Tables give the ionization potential of polonium as 8.42 eV. The ionization potential of promethium is 5.58 eV. What is the ionization potential of neptunium? It is 6.27 eV. For fluorine, the ionization potential is 17.42 eV. The measured ionization potential of platinum is 8.96 eV. Praseodymium's ionization potential is 5.47 eV. In the gas phase, vanadium has an ionization potential of 6.75 eV as a free atom. The ionization potential of neon is 21.56 eV. The ionization potential of potassium is 4.34 eV. The ionization potential of chlorine is 12.97 eV.